DFT results

[SCAN0] C4H10 (space group P21/c), -1.2% biaxial strain in the (001) plane: calculated bandgap energy = 9.51 eV
[HSEsol] Li2MgSnGeTe4 (space group R3m): calculated bandgap energy = 1.05 eV
[HSE06 hybrid DFT] CoTeI (space group Pmmn): calculated bandgap energy = 0.00 eV
[HSE06 hybrid DFT] Bi₂O₂(TeO₃) (space group C2): calculated bandgap energy = 3.11 eV; vs measured: Bi2O2(TeO3) (Aem2): band gap = 3.21 eV
[HISS] Fe₃As₂O₈ (space group P1̄), under biaxial strain of -1% in the (001) plane: calculated bandgap energy = 3.76 eV
[HSE06 hybrid DFT] Na5Y4Si4O16F (space group I-4): calculated bandgap energy = 6.69 eV
[HSE06 hybrid DFT] NiVTe (space group P3̄m1): calculated bandgap energy = 0.17 eV
[rev-vdW-DF2] NbRh5, (100) film, about 8 Å thick, with Ta for the outermost Nb: calculated bandgap energy = 0.00 eV
[r2SCAN meta-GGA] Y₆MoSb₂(101̄0) surface (space group P6̄2m), thickness t = 21.0 Å: calculated bandgap energy = 0.00 eV
[HSE06 hybrid DFT] AgBiGe₂S₆ (space group C2/c): calculated bandgap energy = 1.90 eV
[HSE06 hybrid DFT] ordered Ni₅Se₀.₅S₃.₅ (space group P1): calculated bandgap energy = 0.00 eV
[HSE06 hybrid DFT] CuGa₀.₈₇₅Al₀.₁₂₅S₂ (space group I4̄2d), random solid solution: calculated bandgap energy = 2.25 eV
[r2SCAN-L] Sr₄GeTeI₂ (space group P2/m), under uniaxial strain of +1.5% in the [100] direction: calculated bandgap energy = 0.33 eV
[r2SCAN+rVV10] C₁₃H₁₃ClCuN₂O₃ (space group P1̄): calculated bandgap energy = 1.75 eV
[r2SCAN+rVV10] Lu₃GeSe₂ (space group Immm): calculated bandgap energy = 0.00 eV
[r2SCAN+rVV10] C₁₀H₁₂N₂OS₂ (space group P1̄): calculated bandgap energy = 2.42 eV
[HSE06 hybrid DFT] Na₆ZnSn₂ (space group C2/m): calculated bandgap energy = 0.17 eV
[HSE06 hybrid DFT] Ca₅PuTe₆ (space group C2/m): calculated bandgap energy = 0.24 eV
[HSE06 hybrid DFT] Cs₃AgMg₂Br₈ (space group P3̄m1): calculated bandgap energy = 4.43 eV
[PBEsol+DMFT] ZrIrCoAl (space group F4̄3m), under biaxial strain of +1.2% in the (001) plane: calculated bandgap energy = 0.00 eV
[HSE06 hybrid DFT] Cu₂NiGaS₄ (space group I4̄2m): calculated bandgap energy = 0.12 eV
[HSE06 hybrid DFT] Cs₄AuH₂Cl (space group P2/m): calculated bandgap energy = 2.89 eV
[DFT-LDA] Pt₂CuHg₂ (space group Cmmm): calculated bandgap energy = 0.00 eV
[GGA-PBEsol] Nb₂Fe₃Sn₂ (space group R3m): calculated bandgap energy = 0.47 eV
[HSE06 hybrid DFT] Na2ZnSiTe4 (space group I-42m): calculated bandgap energy = 1.13 eV
[r2SCAN meta-GGA] LaLuO₃ (space group Pnma): calculated bandgap energy = 4.71 eV; vs measured: optical gap = 5.6 eV (perovskite)
[HSE06 hybrid DFT] Ce2SeF4 (space group R-3m): calculated bandgap energy = 3.93 eV
[HSE06 hybrid DFT] HfMoSi4 (space group P4/mmm), (110) surface, 9.1 Å film: calculated bandgap energy = 0.00 eV
[HSE06 hybrid DFT] NbRu₃(0001) surface (space group P6₃/mmc), thickness t = 4.3 Å: calculated bandgap energy = 0.00 eV; vs measured: bulk NbRu3 (phase not stated): band gap = 0 eV (a metal, no gap)
[r2SCAN meta-GGA] Cs₂PbBrI₃(010) surface (space group Immm), thickness t = 9.3 Å: calculated bandgap energy = 2.49 eV
[HSE06 hybrid DFT] anhydrite (CaSO4) (space group Cmcm), -0.8% uniaxial strain along [100]: calculated bandgap energy = 8.12 eV
[HSE06 hybrid DFT] HgRu(SO₄)₂ (space group P1̄): calculated bandgap energy = 1.32 eV